{"compound": "cubic NbRuCu4", "space_group": "F-43m", "method": "r2SCAN", "remark": "metallic, and in good metals electrons carry most of the heat", "κ_e (Wiedemann–Franz, 300 K) [W/(m·K)]": 29, "ratio of bulk modulus to shear modulus": 2.65, "speed of sound (longitudinal) [km s⁻¹]": 5.69, "shear-wave speed c_s [km s⁻¹]": 2.85, "average elastic wave velocity v_m [km s⁻¹]": 3.20, "Debye temperature (Θ_D) [K]": 409, "κ_min [W/(m·K)]": 1.2}
{"compound": "In4Sb3Se", "space_group": "I-42m", "method": "r²SCAN+rVV10", "remark": "metallic, and in good metals electrons carry most of the heat", "electronic thermal conductivity at 300 K from the Wiedemann–Franz law (r2SCAN) [W/(m·K)]": 11, "ratio of bulk modulus to shear modulus": 4.17, "speed of sound (longitudinal) [km s⁻¹]": 3.18, "shear-wave speed c_s [km s⁻¹]": 1.36, "average elastic wave velocity v_m [km s⁻¹]": 1.53, "Debye temperature (Θ_D) [K]": 140, "κ_min [W/(m·K)]": 0.31}
{"compound": "Ti4AlAsN2", "space_group": "P-6m2", "method": "r2SCAN", "remark": "metallic, and in good metals electrons carry most of the heat", "κ_e (Wiedemann–Franz, 300 K) [W/(m·K)]": 19, "ratio of bulk modulus to shear modulus": 1.50, "speed of sound (longitudinal) [km s⁻¹]": 7.94, "shear-wave speed c_s [km s⁻¹]": 4.72, "average elastic wave velocity v_m [km s⁻¹]": 5.22, "Debye temperature (Θ_D) [K]": 662, "κ_min [W/(m·K)]": 1.7}
{"compound": "tetragonal TiNbMo6", "space_group": "P4/mmm", "method": "r2SCAN", "remark": "metallic, and in good metals electrons carry most of the heat", "κ_e (Wiedemann–Franz, 300 K) [W/(m·K)]": 120, "ratio of bulk modulus to shear modulus": 2.59, "speed of sound (longitudinal) [km s⁻¹]": 6.22, "shear-wave speed c_s [km s⁻¹]": 3.14, "average elastic wave velocity v_m [km s⁻¹]": 3.52, "Debye temperature (Θ_D) [K]": 417, "κ_min [W/(m·K)]": 1.1}
{"compound": "orthorhombic Ca2Cu", "space_group": "Pnma", "method": "r²SCAN+rVV10", "remark": "metallic, and in good metals electrons carry most of the heat", "electronic thermal conductivity at 300 K from the Wiedemann–Franz law (r2SCAN) [W/(m·K)]": 44, "ratio of bulk modulus to shear modulus": 2.07, "speed of sound (longitudinal) [km s⁻¹]": 4.00, "shear-wave speed c_s [km s⁻¹]": 2.17, "average elastic wave velocity v_m [km s⁻¹]": 2.42, "Debye temperature (Θ_D) [K]": 232, "κ_min [W/(m·K)]": 0.48}
{"compound": "kagome FeSn", "space_group": "P6/mmm", "system": "at 300 K", "method": "r2SCAN", "remark": "metallic, and in good metals electrons carry most of the heat; the lattice part leaves out scattering by electrons, so may be too high", "κ_e at 300 K (Wiedemann–Franz, PBEsol) [W/(m·K)]": 24, "κ_L [W/(m·K)]": 6.1, "k_L (no isotope scattering) [W/(m·K)]": 6.3, "lattice thermal conductivity at a grain size of 100 nm [W/(m·K)]": 4.3, "lattice thermal diffusivity [mm²/s]": 2.9, "volumetric heat capacity at constant volume [MJ/(m³ K)]": 2.14, "heat-capacity-weighted anharmonic linewidth (% of frequency)": 1.4}
{"compound": "CoPdO2 delafossite", "method": "r²SCAN+U", "remark": "metallic, and in good metals electrons carry most of the heat", "electronic thermal conductivity at 300 K from the Wiedemann–Franz law (r2SCAN) [W/(m·K)]": 140, "ratio of bulk modulus to shear modulus": 2.33, "speed of sound (longitudinal) [km s⁻¹]": 6.69, "shear-wave speed c_s [km s⁻¹]": 3.50, "average elastic wave velocity v_m [km s⁻¹]": 3.91, "Debye temperature (Θ_D) [K]": 536, "κ_min [W/(m·K)]": 1.6, "measured": "Debye temperature = 310 K (along c, from out-of-plane resistivity)"}
{"compound": "PdGa2", "space_group": "Fm-3m", "method": "r2SCAN", "remark": "metallic, and in good metals electrons carry most of the heat", "κ_e (Wiedemann–Franz, 300 K) [W/(m·K)]": 57, "ratio of bulk modulus to shear modulus": 5.75, "speed of sound (longitudinal) [km s⁻¹]": 4.17, "shear-wave speed c_s [km s⁻¹]": 1.57, "average elastic wave velocity v_m [km s⁻¹]": 1.78, "Debye temperature (Θ_D) [K]": 205, "κ_min [W/(m·K)]": 0.61}
{"compound": "orthorhombic YNiAl4", "space_group": "Cmcm", "method": "r2SCAN", "remark": "metallic, and in good metals electrons carry most of the heat", "κ_e (Wiedemann–Franz, 300 K) [W/(m·K)]": 41, "ratio of bulk modulus to shear modulus": 1.50, "speed of sound (longitudinal) [km s⁻¹]": 6.75, "shear-wave speed c_s [km s⁻¹]": 4.01, "average elastic wave velocity v_m [km s⁻¹]": 4.44, "Debye temperature (Θ_D) [K]": 514, "κ_min [W/(m·K)]": 1.2}
{"compound": "InSb-IV", "space_group": "Cmcm", "system": "at 300 K", "method": "r²SCAN+rVV10", "remark": "metallic, and in good metals electrons carry most of the heat; the lattice part leaves out scattering by electrons, so may be too high", "electronic thermal conductivity at 300 K from the Wiedemann–Franz law (r2SCAN) [W/(m·K)]": 26, "κ_L [W/(m·K)]": 1.8, "k_L (no isotope scattering) [W/(m·K)]": 1.8, "lattice thermal conductivity at a grain size of 100 nm [W/(m·K)]": 1.5, "lattice thermal diffusivity [mm²/s]": 1.2, "volumetric heat capacity at constant volume [MJ/(m³ K)]": 1.46, "heat-capacity-weighted anharmonic linewidth (% of frequency)": 6.4, "measured": "InSb (zincblende, F-43m): thermal conductivity = 18 W/(m K) (298 K)"}
{"compound": "Ti3P-type Ta3Si", "system": "at 300 K", "method": "r2SCAN", "remark": "metallic, and in good metals electrons carry most of the heat; the lattice part leaves out scattering by electrons, so may be too high", "κ_e at 300 K (Wiedemann–Franz, PBEsol) [W/(m·K)]": 5.5, "κ_L [W/(m·K)]": 12, "k_L (no isotope scattering) [W/(m·K)]": 12, "lattice thermal conductivity at a grain size of 100 nm [W/(m·K)]": 6.6, "lattice thermal diffusivity [mm²/s]": 5.2, "volumetric heat capacity at constant volume [MJ/(m³ K)]": 2.25, "heat-capacity-weighted anharmonic linewidth (% of frequency)": 0.18}
{"compound": "orthorhombic Co2Ni", "space_group": "Cmcm", "method": "r2SCAN", "remark": "metallic, and in good metals electrons carry most of the heat", "κ_e at 300 K (Wiedemann–Franz, PBEsol) [W/(m·K)]": 290, "ratio of bulk modulus to shear modulus": 2.18, "speed of sound (longitudinal) [km s⁻¹]": 6.29, "shear-wave speed c_s [km s⁻¹]": 3.36, "average elastic wave velocity v_m [km s⁻¹]": 3.75, "Debye temperature (Θ_D) [K]": 508, "κ_min [W/(m·K)]": 1.5}
{"compound": "Hf4Al2CN", "space_group": "P-3m1", "method": "r2SCAN", "remark": "metallic, and in good metals electrons carry most of the heat", "κ_e (Wiedemann–Franz, 300 K) [W/(m·K)]": 30, "ratio of bulk modulus to shear modulus": 1.36, "speed of sound (longitudinal) [km s⁻¹]": 5.46, "shear-wave speed c_s [km s⁻¹]": 3.32, "average elastic wave velocity v_m [km s⁻¹]": 3.67, "Debye temperature (Θ_D) [K]": 433, "κ_min [W/(m·K)]": 1.1}
{"compound": "orthorhombic NiPtCuGa", "space_group": "Pmmm", "method": "r2SCAN", "remark": "metallic, and in good metals electrons carry most of the heat", "κ_e (Wiedemann–Franz, 300 K) [W/(m·K)]": 63, "ratio of bulk modulus to shear modulus": 2.49, "speed of sound (longitudinal) [km s⁻¹]": 4.93, "shear-wave speed c_s [km s⁻¹]": 2.52, "average elastic wave velocity v_m [km s⁻¹]": 2.83, "Debye temperature (Θ_D) [K]": 360, "κ_min [W/(m·K)]": 1.0}
{"compound": "Sc6Al2CO", "space_group": "Fm-3m", "method": "r2SCAN", "remark": "metallic, and in good metals electrons carry most of the heat", "κ_e (Wiedemann–Franz, 300 K) [W/(m·K)]": 29, "ratio of bulk modulus to shear modulus": 1.24, "speed of sound (longitudinal) [km s⁻¹]": 8.13, "shear-wave speed c_s [km s⁻¹]": 5.06, "average elastic wave velocity v_m [km s⁻¹]": 5.58, "Debye temperature (Θ_D) [K]": 641, "κ_min [W/(m·K)]": 1.5}
{"compound": "tetragonal LaIr2GeSi", "space_group": "I4mm", "method": "r2SCAN", "remark": "metallic, and in good metals electrons carry most of the heat", "κ_e (Wiedemann–Franz, 300 K) [W/(m·K)]": 43, "ratio of bulk modulus to shear modulus": 1.51, "speed of sound (longitudinal) [km s⁻¹]": 4.96, "shear-wave speed c_s [km s⁻¹]": 2.94, "average elastic wave velocity v_m [km s⁻¹]": 3.25, "Debye temperature (Θ_D) [K]": 369, "κ_min [W/(m·K)]": 0.87}
{"compound": "tetragonal ZrPd5As", "space_group": "P4/mmm", "method": "r2SCAN", "remark": "metallic, and in good metals electrons carry most of the heat", "κ_e (Wiedemann–Franz, 300 K) [W/(m·K)]": 24, "ratio of bulk modulus to shear modulus": 3.24, "speed of sound (longitudinal) [km s⁻¹]": 4.81, "shear-wave speed c_s [km s⁻¹]": 2.25, "average elastic wave velocity v_m [km s⁻¹]": 2.53, "Debye temperature (Θ_D) [K]": 297, "κ_min [W/(m·K)]": 0.80}
{"compound": "AlB2-type YB2", "system": "at 300 K", "method": "r2SCAN", "remark": "metallic, and in good metals electrons carry most of the heat; the lattice part leaves out scattering by electrons, so may be too high", "κ_e (Wiedemann–Franz, 300 K) [W/(m·K)]": 50, "κ_L,a [W/(m·K)]": 40, "lattice thermal conductivity κ_l in the b direction [W/(m·K)]": 40, "lattice part of the thermal conductivity along c [W/(m·K)]": 66}
{"compound": "tetragonal PrRhGe3", "space_group": "I4mm", "method": "r2SCAN", "remark": "metallic, and in good metals electrons carry most of the heat", "κ_e (Wiedemann–Franz, 300 K) [W/(m·K)]": 27, "ratio of bulk modulus to shear modulus": 2.21, "speed of sound (longitudinal) [km s⁻¹]": 4.69, "shear-wave speed c_s [km s⁻¹]": 2.49, "average elastic wave velocity v_m [km s⁻¹]": 2.78, "Debye temperature (Θ_D) [K]": 307, "κ_min [W/(m·K)]": 0.74}
{"compound": "CuGeAsTe", "space_group": "R3m", "method": "Boltzmann equation in the hybrid HSE06", "remark": "without scattering by electrons; metallic, and in good metals electrons carry most of the heat; the lattice part leaves out scattering by electrons, so may be too high", "electronic thermal conductivity at 300 K from the Wiedemann–Franz law (r2SCAN) [W/(m·K)]": 15.00, "ratio of κ_L along the most conductive direction to that along the least conductive at 300 K (Boltzmann transport, HSE06)": 1.22, "smallest principal value of the HSE06 BTE lattice thermal conductivity tensor at 300 K [W/(m·K)]": 10.53, "κ_l,avg (HSE06, T = 300 K) [W/(m·K)]": 12.0}
{"compound": "tetragonal Pd5AuAs", "space_group": "P4/mmm", "method": "r2SCAN", "remark": "metallic, and in good metals electrons carry most of the heat", "κ_e (Wiedemann–Franz, 300 K) [W/(m·K)]": 86, "ratio of bulk modulus to shear modulus": 3.42, "speed of sound (longitudinal) [km s⁻¹]": 4.36, "shear-wave speed c_s [km s⁻¹]": 2.00, "average elastic wave velocity v_m [km s⁻¹]": 2.26, "Debye temperature (Θ_D) [K]": 266, "κ_min [W/(m·K)]": 0.73}
{"compound": "Nb2CSb MAX phase", "space_group": "P63/mmc", "method": "r2SCAN", "remark": "metallic, and in good metals electrons carry most of the heat", "κ_e (Wiedemann–Franz, 300 K) [W/(m·K)]": 19, "ratio of bulk modulus to shear modulus": 2.12, "speed of sound (longitudinal) [km s⁻¹]": 5.92, "shear-wave speed c_s [km s⁻¹]": 3.19, "average elastic wave velocity v_m [km s⁻¹]": 3.56, "Debye temperature (Θ_D) [K]": 421, "κ_min [W/(m·K)]": 1.1}
{"compound": "Ni", "space_group": "Fm-3m", "method": "r2SCAN", "remark": "metallic, and in good metals electrons carry most of the heat", "κ_e at 300 K (Wiedemann–Franz, PBEsol) [W/(m·K)]": 430, "ratio of bulk modulus to shear modulus": 2.02, "speed of sound (longitudinal) [km s⁻¹]": 6.27, "shear-wave speed c_s [km s⁻¹]": 3.42, "average elastic wave velocity v_m [km s⁻¹]": 3.81, "Debye temperature (Θ_D) [K]": 518, "κ_min [W/(m·K)]": 1.5, "measured": "longitudinal speed of sound = 5.6 km/s (approximate), transverse speed of sound = 2.96 km/s (293 K, isotropic solid), mean speed of sound = 3.367 km/s (Debye average of CRC Handbook measured speeds), Debye temperature = 441 K"}
{"compound": "tetragonal Nb5Si3", "space_group": "I4/mcm", "system": "at 300 K", "method": "r2SCAN", "remark": "metallic, and in good metals electrons carry most of the heat; the lattice part leaves out scattering by electrons, so may be too high", "κ_e (Wiedemann–Franz, 300 K) [W/(m·K)]": 29, "κ_L,a [W/(m·K)]": 13, "lattice thermal conductivity κ_l in the b direction [W/(m·K)]": 13, "lattice part of the thermal conductivity along c [W/(m·K)]": 12}